DFT results

* Ca$_6$MoO$_8$(101) surface (I4/mmm, tetragonal), outermost layer a half layer of Ca, subsurface O: r2SCAN+U filled surface states above valence top 0.79 eV, empty surface states below conduction bottom 0.29 eV, tensile surface stress averaged over directions -0.2 N/m
* Cd$_2$MgN$_4$W (I$\bar{4}$2m, tetragonal): r2SCAN mean electron effective mass 0.55 m_e
* As$_2$BaRb$_2$Tl (Pmc2$_1$, orthorhombic): r2SCAN+rVV10 electrons per atom (filled shells, Rb 4p) 6.0, band centre from the Fermi level (filled shells, Rb 4p) -12.77 eV, electrons per atom (filled shells, Ba 5p) 6.0, band centre from the Fermi level (filled shells, Ba 5p) -13.70 eV, electrons per atom (filled shells, Tl 6s) 1.6, band centre from the Fermi level (filled shells, Tl 6s) -6.29 eV
* Ba3In(BO3)3 (R-3), (31-42) surface, ending in Ba (out of Ba3B3O3) over O, half a plane of O, half a plane of O, Ba2B3O3 (out of Ba3B3O3) and 3 O, from the bulk band edges: HSE06 surface electron affinity 0.64 eV
* GaHf$_4$N$_2$Zn (P$\bar{6}$m2, hexagonal): rSCAN (remark: doubtful: it includes the strain energy of another functional's geometry) formation energy -1.20 eV/atom
* Mg2SnGeN4 (Pmn21), interstitial Ni: the study of a defect (r2SCAN, against HSE06's band edges) defect's formation energy in mid-gap, under the growth that favours it 3.42 eV, interstitial's formation energy in mid-gap, from its element 3.00 eV
* C$_{27}$H$_{28}$AsI$_2$PPd (P1, triclinic): r2SCAN+rVV10 electrons per atom (filled shells, P 3p) 2.8, electrons per atom (filled shells, H 1s) 0.7, band centre from the valence band top (filled shells, H 1s) -5.76 eV, electrons per atom (filled shells, I 5p) 5.5, band centre from the valence band top (filled shells, I 5p) -1.01 eV
* AgCa$_4$Zn (P4/mmm, tetragonal): r2SCAN energy above hull 20 meV/atom, cohesive energy 2.30 eV/atom, density 3.03 g/cm³
* CeSc(BO3)2 (R-3): r2SCAN+U nearest neighbours (B–O) 1.38 Å, nearest neighbours (Sc–O) 2.11 Å, nearest neighbours (Ce–O) 2.44 Å
* Ba2NiReO6 (Fm-3m): r2SCAN+U net magnetic moment 0.30 μB/atom; vs experimental value: saturation moment per atom = 0.1 μB
* Al$_2$AsCuSe$_2$ (I$\bar{4}$m2, tetragonal): HSE06 computed least direct gap 1.83 eV, computed band gap with spin-orbit coupling 1.80 eV
* ClErO$_4$Sb$_2$ (P4/mmm, tetragonal): r2SCAN (remark: 4f levels left out) computed least direct gap 1.92 eV, computed band gap with spin-orbit coupling 1.24 eV, computed least direct gap with spin-orbit coupling 1.89 eV
* β-cristobalite aluminum orthophosphate: HSE06 density 1.940 g/cm³, mean distance to the nearest neighbour 1.548 Å, lattice constant a 7.474 Å, mean distance from the P site to its 4 nearest neighbours 1.512 Å; vs experimental value: a = 7.21 Å (high-cristobalite, high-temperature form); AlPO4 (berlinite, P3121): density = 2.618 g/cm³ (calculated from X-ray cell)
* Mg2ZnO3 (Immm): r2SCAN lowest optical phonon at the zone centre (negative if imaginary) 162.3 cm⁻¹, mean electronic relative permittivity 3.509, long-wavelength refractive index (mean over directions) 1.873
* FeO$_{12}$Sb$_4$ (P1, triclinic): r2SCAN+U electron mass (at 2° from b) 12 m_e
* Ge$_5$Ni$_3$Pr$_2$ (Ibam, orthorhombic): r2SCAN bulk modulus 113 GPa
* Ba$_4$BiCl$_5$ (Immm, orthorhombic): r2SCAN lowest optical phonon at the zone centre (negative if imaginary) 39.03 cm⁻¹, mean electronic relative permittivity 3.870, long-wavelength refractive index (mean over directions) 1.967
* Br$_8$CsFe$_2$Tl (P$\bar{1}$, triclinic): r2SCAN+U+rVV10 energy above hull 41 meV/atom, density 4.09 g/cm³, formation energy with spin-orbit coupling -0.927 eV/atom
* calcium indate (CaIn$_2$O$_4$) (Fd$\bar{3}$m, cubic), Mg-on-In substitution: r2SCAN with HSE06 band edges (remark: further charges may be stable) zero phonon line (electron capture at charge 0) 2.37 eV, relaxation energy (electron capture at charge 0) 1.00 eV, mean phonon energy (electron capture at charge 0) 53 meV, lower bound on the Huang Rhys factor (electron capture at charge 0) 18.7, classical barrier to nonradiative capture (electron capture at charge 0) 0.47 eV, emission peak if radiative (electron capture at charge 0) 1.37 eV
* Sb2O3 (P31c): Hartree-Fock volume 21.7 Å³/atom; vs experimental value: Sb2O3 (Fd-3m): volume = 17.10 Å³/atom (diffraction)
* As$_3$LaPd$_4$ (P4/mmm, tetragonal): r2SCAN interband ε2 (3 eV) 10, interband ε2 (5 eV) 6.9
* ordered In$_{0.4}$Ga$_{0.6}$N (I$\bar{4}$m2, tetragonal), at 2 GPa: r2SCAN lowest optical phonon at the zone centre (negative if imaginary) 86.44 cm⁻¹
* Rb2CdUSe4 (P2/m): r2SCAN+rVV10 electron mass (along b) 2.9 m_e, electron mass (along c) 11 m_e
* HfS$_2$Se$_4$W$_2$ (P3m1, trigonal): SCAN+rVV10 (remark: doubtful: it includes the strain energy of another functional's geometry) formation energy -0.69 eV/atom
* Co$_2$MnPb (Fm$\bar{3}$m, cubic), +1.5% uniaxial strain along [001], other dimensions held: PBEsol net magnetic moment 1.28 μB/atom
* NdO$_6$RbTa$_2$ (Pmma, orthorhombic): r2SCAN+rVV10 volume 13.0 Å³/atom
* B2 LaMg: PBEsol density of states within about 0.2 eV of the Fermi level 1.014 states/eV per atom, mean Fermi velocity 3.729 10⁵ m/s, Drude plasma energy (mean over directions) 3.809 eV, resistivity times mean free path, ρλ (mean over directions) 14.47 10⁻¹⁶ Ω m²
* Al$_6$Co(110) surface (Cmcm, orthorhombic), no spin: PBEsol surface energy 1.13 J/m2
* La$_2$O$_6$W (Pmn2$_1$, orthorhombic): r2SCAN electron Frohlich coupling 3.63, electron polaron binding 241 meV, mean longitudinal polar phonon 63 meV
* Li2NiO3 (C2/m): r2SCAN+U shear modulus 91.9 GPa, Young's modulus 224 GPa, Poisson ratio 0.22, density 4.24 g/cm³, hydrostatic bulk modulus 132 GPa, universal anisotropy index 0.40
* Ca$_2$P$_3$Pt$_7$V (I$\bar{4}$m2, tetragonal): r2SCAN bulk modulus 165 GPa
* Rb2MnTeO6 (P-31c): r2SCAN+U mean spins with what they induce (Mn) 3 μB